Computed values

When K4AuCuAsP in Cm (at a pressure of 1 GPa) is calculated with HSE, the effective mass of electrons is 0.37 m_e.
When TiNb2Te6 in C2/m is calculated with r2SCAN+rVV10, the number of electrons in occupied 3d states per Ti atom is 2.8, the centre of gravity of the occupied Ti 3d states with respect to the Fermi energy is -2.32 eV, the number of electrons in occupied 4d states per Nb atom is 4.3, the centre of gravity of the occupied Nb 4d states with respect to the Fermi energy is -2.56 eV, the number of electrons in occupied 5s states per Te atom is 1.8 and the centre of gravity of the occupied Te 5s states with respect to the Fermi energy is -11.32 eV.
When LaCoNiP2 in I-4m2 is calculated with r²SCAN, the E_form is -1.04 eV per atom.
We ran r²SCAN on a (001)-oriented HfAu4Zn surface in C2/m (half a layer of Zn termination above Au) and found that its work function φ is 4.22 eV.
We ran GGA-PBEsol on NbMn2Ga in Fm-3m (no spin) and found that its DOS near EF (about ±0.4 eV) is 1.378 states/eV per atom and its energy difference ΔE with respect to the ferromagnetically initialised state is 109.5 meV per Mn atom.
We ran r2SCAN + spin-orbit coupling on BaPt(SO4)2 in C2/m and found that its valence-band spin splitting is 0.00 meV, its α (VB spin splitting) is 0.00 eV Å, its conduction-band spin splitting Δc is 0.00 meV and its linear spin-splitting coefficient of the conduction band is 0.00 eV Å.
When NaCl-type magnesium telluride is calculated with r2SCAN + spin-orbit coupling, the r²SCAN energy gap with spin-orbit interaction is 0.72 eV. When MgTe (F-43m) is measured, the band gap is 3.6 eV.
When Pd substituting for Ni in VNi2Al in P4/mmm (1 in 16) is calculated with r²SCAN, the energy of substitution is -0.03 eV.
When K4Nb6O17 (tetrapotassium hexaniobate) in Pna21 is calculated with HSE06+D3, the computed energy gap is 4.45 eV. When K4Nb6O17 (Pna21) is measured, the band gap is 3.4 eV (layered structure).
When C7H6BrNO in P212121 is calculated with r2SCAN+rVV10, the b-axis hole effective mass is 1.1 m_e, the effective hole mass parallel to a is 2.6 m_e and the mh* (∥ c) is 14 m_e.
We ran GGA-PBEsol on Co2PtGaGe in Amm2 (at 6 GPa) and found that its computed energy gap is 0.00 eV.
When AgVBr4 in C2/c is calculated with HSE, the largest unsigned sphere-projected magnetic moment among vanadium sites is 1.87 Bohr magnetons.
We ran ensemble Monte Carlo (on r2SCAN's valleys corrected by HSE06) on RbInP in C2/m and found that its maximum of the electron velocity–field curve is 1.03 10⁷ cm/s, its E-field to attain 90% of max. electron velocity is 48 kV/cm, its longitudinal electron mobility (∥ E, Monte Carlo) is 290 cm²/Vs and its electron ⟨v⟩ over the first 50 nm travelled at F = 100 kV/cm is 1.29 10⁷ cm/s.
When BeGeW2Te6 in P-1 is calculated with r2SCAN+rVV10, the density is 7.33 g/cm³, the decomposition energy (negative if stable) is 38 meV atom⁻¹, the crystal binding energy relative to isolated atoms is 4.11 eV per atom and the total DOS at the Fermi energy is 0.08 per eV per atom.
When TiNbSn2As2 in P4mm (+4.5% (001) biaxial strain, out-of-plane dimension fixed) is calculated with r²SCAN, the DOS near EF (about ±0.2 eV) is 0.389 states/eV per atom, the strain energy Es is 62.23 meV atom⁻¹ and the average in-plane stress (σxx + σyy)/2 (tensile > 0) is 9.794 GPa.
When electrons in Bi3AsS3 in P21/m is calculated with r2SCAN + spin-orbit coupling (remark: The undoped crystal's own electrons and holes change the coefficient by 10 μV/K or more up to 10¹⁹ per cm³ at 300 K, up to 10¹⁹ at 600 K and up to 10²⁰ at 900 K, and the second set's often at heavier doping and lower temperature too. Those values, of which some even have their sign reversed, hang on the gap, and on giving electrons and holes the same relaxation time. r2SCAN usually makes a gap too narrow. HSE06 gives these bands a gap of 0.05 eV), the (S²σ/τ)_max at T = 300 K is 8.6 ×10¹⁰ W/(m K² s), the (S²σ/τ)_max at T = 600 K is 27 ×10¹⁰ W/(m K² s) and the (S²σ/τ)_max at T = 900 K is 47 ×10¹⁰ W/(m K² s).
We ran r2SCAN+rVV10 on AgCd2GaSe4 in I-42m and found that its average atomic basin volume of silver from Bader analysis is 24.1 Å^3, its average atomic basin volume of cadmium from Bader analysis is 21.8 Å^3, its average atomic basin volume of gallium from Bader analysis is 14.6 Å^3 and its average atomic basin volume of selenium from Bader analysis is 32.3 Å^3.
We ran HSE on Ca14CdZnO16 in P4mm and found that its E_form is -2.77 eV per atom.
We ran rev-vdW-DF2 on a neutral Li interstitial in MgPb6S7 in P-1 (28-atom cell, from the pure elements) (remark: doubtful: it includes the strain energy of another functional's geometry) and found that its energy of formation is 0.07 eV.
We ran r2SCAN with HSE06 band edges on Al on Zn's site in Zn2WO4 in C2/c and found that its unpaired electron count at charge +1 is 0.00, its unpaired electron count at charge 0 is 1 and its unpaired electron count at charge -1 is 0.00.
When YNi4As in Cmmm is calculated with r²SCAN, the mean atoms-in-molecules (AIM) charge on Y is 1.72 e, the mean atoms-in-molecules (AIM) charge on Ni is -0.29 e and the mean atoms-in-molecules (AIM) charge on As is -0.56 e.
When RuBr3 (ruthenium tribromide) in P63/mcm is calculated with r2SCAN+rVV10, the Br quadrupolar coupling constant CQ (absolute value) is 283 MHz and the position of the highest-frequency peak in the bromine NQR spectrum is 143 MHz.
We ran r²SCAN on LaNi3Cu2 in P6/mmm and found that its electronic density of states at the Fermi level N(EF) is 0.56 per eV per atom.
We ran r²SCAN on Mg3Ni4Ga2 in C2/m and found that its imaginary part of the interband dielectric function at 3 eV is 10 and its imaginary part of the interband dielectric function at 5 eV is 5.8.
We ran HSE on a random alloy of C0.969Si0.031 in Fd-3m and found that its computed energy gap is 4.84 eV.
We ran r²SCAN on TiRhAg2Al8 in P422 (fixed TiRhCu2Al8 cell) and found that its average nearest-neighbor distance ⟨dNN⟩ is 2.527 Å and its Ag-site bond length averaged over the 10 nearest neighbours is 2.627 Å.
When valence-band holes in Ba2SrGa2As4 in C2/m is calculated with r2SCAN + spin-orbit coupling (remark: The undoped crystal's own electrons and holes change the coefficient by 10 μV/K or more up to 10¹⁹ per cm³ at 300 K, up to 10²⁰ at 600 K and up to 10²⁰ at 900 K, and the second set's often at heavier doping and lower temperature too. Those values, of which some even have their sign reversed, hang on the gap, and on giving electrons and holes the same relaxation time. r2SCAN usually makes a gap too narrow. HSE06 gives these bands a gap of 0.44 eV), the S (300 K, doping 1e+18 cm⁻³) is 68 μV K⁻¹, the S (300 K, doping 1e+19 cm⁻³) is 297 μV K⁻¹, the S (300 K, doping 1e+20 cm⁻³) is 139 μV K⁻¹ and the S (300 K, doping 1e+21 cm⁻³) is 41 μV K⁻¹.
When Y2CoGe2 in C2/m is calculated with r²SCAN, the mean sphere-integrated spin moment per Co atom is 1.21 Bohr magnetons.
When Th2Zn2In in Cmmm is calculated with r²SCAN, the plasma frequency is 2.79 eV, the root-mean-square Fermi velocity is 3.25 ×10⁵ m/s, the resistivity–mean free path product (ρλ) is 22.8 ×10⁻¹⁶ Ω m², the smallest principal plasma frequency is 2.61 eV, the highest plasma frequency ωp in any direction is 3.09 eV and the ρλ along the most favorable axis is 17.7 ×10⁻¹⁶ Ω m².
When hexagonal Si3N4(10-10) on Al(110), which rearranged is calculated with r2SCAN+rVV10 (remark: this method missed its lab check), the out-of-plane optical permittivity ε∞,⊥ of the film is 4.01.
We ran r²SCAN on VCr4Al in P4/mmm and found that its cell volume per atom is 13.3 A^3/atom.
We ran r2SCAN shifted to the HSE06 gap on KLi6BiO6 in R-3m and found that its long-wavelength refractive index is 1.83, its high-frequency relative permittivity is 3.35, its refractive index n (λ = 589 nm) is 1.88, its optical anisotropy Δn in the long-wavelength limit is 0.033, its double refraction for 589 nm light is 0.029 and its reciprocal dispersive power is 21.